Experimentally, RbTbS2 (R-3m) has a volume of 27.48 Å³/atom (293 K, diffraction).
Q: What does r2SCAN+rVV10 give for RbTbS2 (I4/mcm)?
A: The cell volume per atom is 28.8 Å3/atom.

Task: estimate the r2SCAN+rVV10 result for TiGeF₆ (R3̄, rhombohedral).
Answer: cell volume per atom 13.6 Å3/atom

Q: What does r2SCAN meta-GGA give for AlLi₅S₄ (Pmmn, orthorhombic)?
A: The cell volume per atom is 17.9 Å3/atom.

In the lab, BP (F-43m) shows a volume of 11.77 Å³/atom (diffraction).
Task: estimate the PBE+D4 result for c-boron phosphide.
Answer: cell volume per atom 11.4 Å3/atom

Measurements on TiAu (Pm-3m) find a volume of 17.23 Å³/atom (diffraction).
Task: estimate the vdW-DF-C09 result for B11 TiAu (P4/nmm).
Answer: cell volume per atom 16.6 Å3/atom

Q: What does r2SCAN meta-GGA give for copper tantalum sulfide (I4̄2m, tetragonal)?
A: The cell volume per atom is 18.7 Å3/atom.

When Se (P21/c) is measured, the volume is 30.13 Å³/atom (diffraction).
Q: What does DFT (PBE) give for selenium (P3̄m1, trigonal)?
A: The cell volume per atom is 26.2 Å3/atom.

Task: estimate the r2SCAN meta-GGA result for erbium phosphide (Fm3̄m, cubic).
Answer: cell volume per atom 22.0 Å3/atom

Q: What does MACE-MPA-0 (machine-learned potential) give for TiNi2Al (Fm-3m)?
A: The cell volume per atom is 12.7 Å3/atom.

Task: estimate the LAK result for SnSi₃ (P3m1, trigonal) (+1% biaxial strain in the (0001) plane).
Answer: cell volume per atom 24.6 Å3/atom

As measured, Ca3AsN (Pnma) has a volume of 21.54 Å³/atom (diffraction).
Task: estimate the r2SCAN+rVV10 result for distorted antiperovskite Ca₃AsN.
Answer: cell volume per atom 21.0 Å3/atom

Task: estimate the r2SCAN+rVV10 result for WSeBr₄ (P1̄, triclinic).
Answer: cell volume per atom 29.5 Å3/atom

Q: What does DFT (PBE) give for Pd₂RuSc₃Y₃ (P6̄2m, hexagonal)?
A: The cell volume per atom is 22.7 Å3/atom.

Task: estimate the r2SCAN meta-GGA result for BiMnLi (P4/nmm, tetragonal).
Answer: cell volume per atom 22.3 Å3/atom

Task: estimate the PET-OMAD-S (machine-learned potential) result for δ′-LiAl3 (Pm-3m).
Answer: cell volume per atom 16.0 Å3/atom

Experiment gives LiBr (Fm-3m) a volume of 20.81 Å³/atom (diffraction).
Task: estimate the WC result for rock salt lithium bromide (Fm3̄m, cubic).
Answer: cell volume per atom 19.9 Å3/atom

In experiments on Ga2O3 (C2/m), the volume is 10.44 Å³/atom (273 K, diffraction).
Task: estimate the r2SCAN meta-GGA result for orthorhombic ε-gallium oxide.
Answer: cell volume per atom 10.2 Å3/atom

Q: What does r2SCAN meta-GGA give for AlMgSi (Pnma, orthorhombic)?
A: The cell volume per atom is 17.4 Å3/atom.

In experiments on Cd2CaP2 (P-3m1), the volume is 22.28 Å³/atom (diffraction).
Task: estimate the PET-OMAD-S (machine-learned potential) result for Cd₂CaP₂ (P3̄m1, trigonal).
Answer: cell volume per atom 21.6 Å3/atom

Measurements on TaC (Fm-3m) at ambient pressure find a volume of 11.04 Å³/atom (diffraction).
Task: estimate the TPSS result for rock salt tantalum carbide (Fm3̄m, cubic) (at 2.5 GPa).
Answer: cell volume per atom 11.1 Å3/atom

Q: What does DFT (PBEsol) give for AlRu₃ (Immm, orthorhombic)?
A: The cell volume per atom is 13.3 Å3/atom.

Q: What does HSE06 hybrid DFT give for ZnCu₂GeTe₄ (I4̄2m, tetragonal)?
A: The cell volume per atom is 27.5 Å3/atom.

Task: estimate the r2SCAN meta-GGA result for Ga₃CuNb₂ (Cmcm, orthorhombic).
Answer: cell volume per atom 14.8 Å3/atom

Task: estimate the r2SCAN+rVV10 result for lead tin fluoride (P2/c, monoclinic).
Answer: cell volume per atom 16.1 Å3/atom

As measured, ReSi (P213) has a volume of 13.61 Å³/atom (diffraction).
Q: What does DFT (PBE) give for FeSi-type rhenium monosilicide?
A: The cell volume per atom is 13.8 Å3/atom.

Q: What does r2SCAN meta-GGA give for AlFe₃H (Pm3̄m, cubic)?
A: The cell volume per atom is 10.2 Å3/atom.

Q: What does r2SCAN+rVV10 give for SnIn₂I₄ (Cmmm, orthorhombic)?
A: The cell volume per atom is 44.5 Å3/atom.

When AuAg3Te2 (I4132) is measured, the volume is 23.30 Å³/atom (diffraction).
Q: What does DFT (PBE) give for AuAg₃Te₂ (P2₁, monoclinic)?
A: The cell volume per atom is 24.4 Å3/atom.

Task: estimate the r2SCAN meta-GGA result for Ga₂SiO₅ (P2₁/m, monoclinic).
Answer: cell volume per atom 11.9 Å3/atom

Task: estimate the r2SCAN+U result for MnCdO₂ (R3̄m, rhombohedral).
Answer: cell volume per atom 12.0 Å3/atom

As measured, Pt2Si (I4/mmm) at ambient pressure has a volume of 15.49 Å³/atom (diffraction).
Task: estimate the DFT (PBE) result for tetragonal diplatinum silicide (at 6 GPa).
Answer: cell volume per atom 15.5 Å3/atom

Task: estimate the r2SCAN meta-GGA result for CoVRbH₆ (C2/m, monoclinic).
Answer: cell volume per atom 9.6 Å3/atom